Calculations on Ca3Al2Hf2SiO12 in I4_1/acd with an estimate of Ce³⁺'s light (r2SCAN+U ΔSCF and a learned potential's force constants, scaled to measurement) yield an estimated energy of Ce³⁺'s 5d-4f emission of 2.70 eV.
With an estimate of Ce³⁺'s light (PBEsol ΔSCF and a learned potential's force constants, scaled to measurement), we obtain for LiCaMgSiN3 in C2/m an estimated energy of Ce³⁺'s 5d-4f emission of 1.92 eV.
With an estimate of Ce³⁺'s light (PBEsol ΔSCF and a learned potential's force constants, scaled to measurement), we obtain for Cs2CaH2F2 in I4/mmm an estimated energy of Ce³⁺'s 5d-4f emission of 3.04 eV.
With an estimate of Ce³⁺'s light (PBEsol ΔSCF and a learned potential's force constants, scaled to measurement), we obtain for Cs2AcF5 in Pnma an estimated energy of Ce³⁺'s 5d-4f emission of 3.96 eV.
With an estimate of Ce³⁺'s light (r2SCAN+U ΔSCF and a learned potential's force constants, scaled to measurement), we obtain for CaSc2O4 in Pnma an estimated energy of Ce³⁺'s 5d-4f emission of 2.26 eV.
With an estimate of Ce³⁺'s light (PBEsol ΔSCF and a learned potential's force constants, scaled to measurement), we obtain for SrAlSiN3 in Cc an estimated energy of Ce³⁺'s 5d-4f emission of 2.50 eV.
With an estimate of Ce³⁺'s light (r2SCAN+U ΔSCF and a learned potential's force constants, scaled to measurement), we obtain for Ca2SiSe4 in Pnma an estimated energy of Ce³⁺'s 5d-4f emission of 2.22 eV.
Calculations on Sr3SiO5 in P4/ncc with an estimate of Ce³⁺'s light (r2SCAN+U ΔSCF and a learned potential's force constants, scaled to measurement) yield an estimated energy of Ce³⁺'s 5d-4f emission of 2.58 eV.
Calculations on LaGdCl6 (lanthanum gadolinium chloride) in R3 with an estimate of Ce³⁺'s light (r2SCAN+U ΔSCF and a learned potential's force constants, scaled to measurement) yield an estimated energy of Ce³⁺'s 5d-4f emission of 3.51 eV.